r²SCAN gives Hf2TcIr (space group #225) an absorption of a small sphere in water (400 to 700 nm) of 9.3 μm²/μm³ and an absorption of a small sphere in water (700 to 1350 nm) of 3.9 μm²/μm³.

HSE06+BSE gives CO2 (space group #60) (at 0.5 GPa) a binding energy of the lowest direct exciton of 4.407 eV and a refractive index at 589 nm with excitons of 1.517. Measurements on CO2 (solid, Pa-3) at ambient pressure find a refractive index of 1.41 (at 589 nm).

SCAN+rVV10 gives GeSSe (space group #14) (remark: doubtful) a hole mass (harmonic mean over directions) of 0.766 m_e.

r²SCAN gives TaFe4Ag (space group #216) an energy of formation of 0.12 eV per atom.

LAK gives Ru2MnGe (space group #225) a lattice constant a of 6.061 Å. In experiments on it, a = 5.985 Å (powder).

r²SCAN gives ordered Mg0.5Zn0.5F2 (space group #65) a shear modulus of 45 GPa and a Young's modulus of 119 GPa.

optB88-vdW gives Ta (space group Im-3m) an elastic constant C33 of 262 GPa, an elastic constant C44 of 64.8 GPa and an elastic constant C66 of 64.8 GPa. Experimentally, Ta (Im-3m) has a C44 of 82.55 GPa (cubic, single crystal, 298 K).

HSE06 gives YZnGa (space group #186) a lowest optical phonon at the zone centre (negative if imaginary) of 111.7 cm⁻¹.

r²SCAN gives rock-salt CeS an energy of formation of -2.35 eV per atom. In the lab, CeS (Fm-3m) shows a formation enthalpy of -459.4 kJ/mol, or -2.381 eV/atom (298 K).

DD-RSH-CAM gives a Cl vacancy defect in DyMoO4Cl (space group #12) (remark: further charges may be stable; 4f levels left out) a transition level above valence band (+1/0) of 3.71 eV and a transition level below conduction band (+1/0) of 1.52 eV.

r²SCAN gives Ba3Np2N6 (space group #139) a states at the Fermi level of 0.40 per eV per atom.

DD-PBE0 predicts that chalcopyrite AgAlS2 (space group I-42d) has a computed band gap of 3.39 eV. In the lab, AgAlS2 (I-42d) shows a band gap of 3.13 eV (chalcopyrite).

r2SCAN+U gives FeP2TeO8 (space group P-1) a volume of 14.1 Å³ per atom.

r²SCAN predicts that BaPd3Si (space group Imma) has a nearest neighbours (Pd–Si) of 2.43 Å and a nearest neighbours (Ba–Pd) of 3.15 Å.

PBEsol + SOC predicts that Mg3RhAu2In3 (space group #189) has a resistivity rise at 300 K of 0.35 % per K, a resistivity at 77 K of 3.6 μΩ cm, a resistivity of 8nm wire along best of three axes at 300 K of 30 μΩ cm, a current weighted mean free path at 300 K of 11 nm, a Drude lifetime at 300 K of 11 fs and an electronic thermal conductivity by Wiedemann Franz at 300 K of 41 W/(m K).

PBEsol predicts that the (10-11) surface plane of Th2NbB6C3 (space group #191) has a work function of 3.20 eV.

r2SCAN+U+rVV10 predicts that Tl2CoCl4 (space group #11) has an energy above hull of 17 meV/atom, a density of 5.20 g/cm³ and a formation energy with spin-orbit coupling of -1.058 eV/atom.

r²SCAN gives Ag2ZnSbS4 (space group #82) a net spin moment (with spin-orbit coupling) of 0.79 μB per formula unit.

r²SCAN gives Cr5C2Se (space group #65) an energy above competing phases of 125 meV/atom and a states at Fermi level of 0.44 per eV per atom.

HSE06 gives Dy2Te4O11 (space group #15) (remark: 4f moments left out) a net moment of 0.00 μB per atom.

r2SCAN+rVV10 and r2SCAN gives LaTeCl (space group #129) a strongest infrared line of 143 cm-1, a strongest infrared line's intensity of 321 km/mol, a total infrared intensity of 792 km/mol and a highest polar longitudinal frequency of 247 cm-1.

r2SCAN+rVV10 predicts that amorphous In54Sn32Ga14 oxide (remark: a learned potential made the glass; this method failed its lab check; its conductivities tend to be low) has a Allen-Feldman thermal conductivity at 300 K of 0.802 W/(m K) and a thermal diffusivity at 300 K of 0.322 mm²/s.

PBEsol predicts that rutile NbO2 (space group P42/mnm) has a density of states within about 0.2 eV of the Fermi level of 0.498 states/eV per atom, a shear modulus (Hill average) of 99.96 GPa, a Young's modulus (Hill average) of 265.2 GPa, an energy relative to the I41/a structure of 21.89 meV/atom, a Poisson's ratio (Hill average) of 0.326 and a longitudinal speed of sound in a polycrystal of 8.085 km/s. When NbO2 (tetragonal, I41/a) is measured, the shear modulus is 97.7 GPa (298 K, Hill average from single-crystal constants, ultrasonic pulse), the Poisson's ratio is 0.319 (296 K, Hill average from single-crystal constants, ultrasonic pulse) and the longitudinal speed of sound is 7.832 km/s (296 K, Hill average from single-crystal constants, ultrasonic pulse).

r²SCAN predicts that Ca2MgMoO6 (space group C2/m) has an electron Frohlich coupling of 3.58, an electron polaron binding of 266 meV, a hole Frohlich coupling of 4.29, a hole polaron binding of 321 meV and a mean longitudinal polar phonon of 70 meV.